DFT results

Pt2PbSrBa2O6 (space group Cm) ((010) biaxial strain, ε = -1.6%) was studied in DFT (r2SCAN) (remark: without LO-TO splitting), where its ω_max(Γ) equals 570 cm⁻¹.
Sr3Sc(BO3)3 (space group R-3) was studied in DFT (r2SCAN) (remark: without LO-TO splitting), where its ω_max(Γ) equals 1317 cm⁻¹.
Within DFT (PBEsol), ZnPtSr2 (space group P4/mmm) (remark: without LO-TO splitting) is found to have an ω_max(Γ) of 153 cm⁻¹.
BiRhSe (space group P2_13) (constrained to the RhSbSe lattice) was studied in DFT (PBEsol) (remark: without LO-TO splitting), where its ω_max(Γ) equals 253 cm⁻¹.
Within SOGGA11, Zr2As (space group I4/mmm) (remark: without LO-TO splitting) is found to have an ω_max(Γ) of 262 cm⁻¹.
Within PET-OMat-S (machine-learned potential), NbHf2Ge2 (space group P4/mbm) (remark: without LO-TO splitting) is found to have an ω_max(Γ) of 271 cm⁻¹.
D019 WCo3 (space group P63/mmc) was studied in DFT (r2SCAN) (remark: without LO-TO splitting), where its ω_max(Γ) equals 300 cm⁻¹.
Within DFT (r2SCAN), ULi4O5 (space group I4/m) ((001) biaxial strain, ε = +1.5%) (remark: without LO-TO splitting) is found to have an ω_max(Γ) of 707 cm⁻¹.
Within MACE-MPA-0 (machine-learned potential), NiYAs (space group P6_3/mmc) (remark: without LO-TO splitting) is found to have an ω_max(Γ) of 259 cm⁻¹.
InRh3Mg3 (space group R-3m) was studied in PET-OMat-S (machine-learned potential) (remark: without LO-TO splitting), where its ω_max(Γ) equals 309 cm⁻¹.
Within PET-MAD-S 1.6 (machine-learned potential), TaGe2 (space group Fddd) (remark: without LO-TO splitting) is found to have an ω_max(Γ) of 265 cm⁻¹.
Within rVV10, TaRbSI4 (space group C2) (remark: without LO-TO splitting) is found to have an ω_max(Γ) of 428 cm⁻¹.
NiS6F2 (space group C2/m) was studied in optB88-vdW (remark: without LO-TO splitting), where its ω_max(Γ) equals 583 cm⁻¹.
Within DFT (PBEsol), ordered MgSe0.75Te0.25 (space group Cm) (uniaxial [010] strain of +1%, laterally clamped) (remark: without LO-TO splitting) is found to have an ω_max(Γ) of 299 cm⁻¹.
GeSbO2I (space group I4mm) was studied in SevenNet-0 (machine-learned potential) (remark: without LO-TO splitting), where its ω_max(Γ) equals 425 cm⁻¹.
BeCdSn2P4 (space group I-4) was studied in DFT (r2SCAN) (remark: without LO-TO splitting), where its ω_max(Γ) equals 517 cm⁻¹.
Within DFT (r2SCAN), MgWO4 (space group Pbcn) (remark: without LO-TO splitting) is found to have an ω_max(Γ) of 945 cm⁻¹. Experimentally, MgWO4 (wolframite, P2/c) has a highest zone-centre phonon of 916.8 cm⁻¹ (highest Raman-active mode (Ag); infrared modes not listed, Raman spectroscopy).
Within SevenNet-0 (machine-learned potential), Cu5Si (space group Cmmm) (remark: without LO-TO splitting) is found to have an ω_max(Γ) of 253 cm⁻¹.
HfTi3N2 (space group Imma) was studied in DFT (r2SCAN) (remark: without LO-TO splitting), where its ω_max(Γ) equals 633 cm⁻¹.
BaMgB2O5 (space group C2) (+0.5% biaxial strain in the (100) plane) was studied in DFT (r2SCAN) (remark: without LO-TO splitting), where its ω_max(Γ) equals 1374 cm⁻¹.
Within DFT (PBEsol), Pb5CdS6 (space group P-3m1) (remark: without LO-TO splitting) is found to have an ω_max(Γ) of 239 cm⁻¹.
CdO (space group R3m) ([0001] axis strained uniaxially by +1%) was studied in PET-OMat-S+D3(BJ) (machine-learned potential) (remark: without LO-TO splitting), where its ω_max(Γ) equals 447 cm⁻¹. In experiments on unstrained CdO (rocksalt, Fm-3m), the highest zone-centre phonon is 262 cm⁻¹ (infrared measurements).
Mo2LaCsO8 (space group P-3m1) was studied in MACE-MPA-0 (machine-learned potential) (remark: without LO-TO splitting), where its ω_max(Γ) equals 910 cm⁻¹.
Cu2Pt3Ba (space group P6/mmm) was studied in DFT (PBEsol) (remark: without LO-TO splitting), where its ω_max(Γ) equals 253 cm⁻¹.